crystal  space group  system  theory  remark  theoretical band gap [eV]  observed
AuK₂AsS₄  P2₁/m  -  HSE06 hybrid DFT  -  1.78  -
Ga2AlAs3  Pmm2  -  PBE0  -  2.34  -
ZrLa₂CaO₆  R3̄  -  HSE06 hybrid DFT  -  5.91  -
InK₃F₆  P2₁/c  -  r2SCAN meta-GGA  -  6.40  -
La4ZrN5  I4  -  DFT (PBEsol)  -  0.00  -
buetschliite (K₂CaC₂O₆)  -  -  HSE06+D3  -  6.41  -
Ga₂InLuN₄  P3m1  -  HSE06 hybrid DFT  -  1.95  -
PbFCl-type lanthanum fluorosulfide  -  -  B3PW91  -  2.82  band gap 2.71 eV (powder, diffuse reflectance)
ScIr2As2  Fmmm  -  HSE06 hybrid DFT  -  0.00  -
In₂CuAgSe₄  I4̄2m  -  HSE06 hybrid DFT  -  0.62  In2CuAgSe4 (alloy, I-42d): band gap 1.14 eV (film, optical absorption)
PbSn2ZnS4  Cm  +1.5% biaxial strain in the (100) plane  HSEsol  -  1.40  -
Cr₀.₂₅Bi₁.₇₅S₃  P1  random mixed crystal  HSE06 hybrid DFT  The cell didn't keep the structure that is given, since its atoms moved up to 1.4 Å from their sites, so its values are those of a distorted form  1.71  -
Ra2HgSeO6  Fm-3m  -  MGGAC  -  0.00  -
Sr₂Fe₂F₁₀·H₂O  Cmce  -  HSE06 hybrid DFT  -  5.10  -
CaTe₂O₅  P2₁/c  -  HSE06 hybrid DFT  -  4.72  -
TiHf₂Ba₃P₆  C2/m  -  optB88-vdW  -  0.00  -
Ag6Au2Te3S  R32  -  HSE06 hybrid DFT  -  0.75  -
CeSrNa₂O₄  P2/m  -  r2SCAN meta-GGA  -  2.44  -
tungsten hexaiodide (WI₆)  P3̄1m  -  HSE06 hybrid DFT  -  0.10  -
Bi2(AsO5)(OH)  Cm  -  HSE06 hybrid DFT  -  3.43  -
tantalum arsenide (TaAs)  P6̄m2  -  r2SCAN meta-GGA  -  0.00  -
Pt₅Ba₆O₁₅  R32  -  HSE06 hybrid DFT  doubtful: a missing or small moment may come from starting with too little spin, or none  0.00  -
Li2TaNbO6  R3  -  GW (G0W0@r2SCAN)  -  5.51  -
SiGe  P3m1  +4.5% biaxial strain parallel to (0001), zero out-of-plane strain  HSE06 hybrid DFT  -  0.47  Si0.5Ge0.5 (alloy, amorphous): optical gap 1.43 eV (film, hydrogenated a-Si,Ge:H, about 50 at.% Ge, magnetron sputtered, Tauc plot)
Cu₂BaGe₂O₇  Pnma  -  r2SCAN meta-GGA  -  1.70  -
Sn₂Sr₃O₇  Cmcm  -  r2SCANh  -  4.09  -
LiV(PO4)F  P-1  -  HSE06 hybrid DFT  -  3.10  -
Rb2La2SSe3  P3m1  -  DFT (PBEsol)  -  2.22  -
PbAlFe₁₄  Cmmm  in the unit cell of Fe₁₄AlGe  HSE06 hybrid DFT  -  0.00  -
Sc2InAl2GaN6  Pm  -  DD-RSH-CAM  -  3.31  -
SrAg2Te2  P-3m1  -  evGW0@PBEsol  -  1.67  -
PbBa₃Te₄  Pmmm  -  r2SCAN+rVV10  -  1.86  -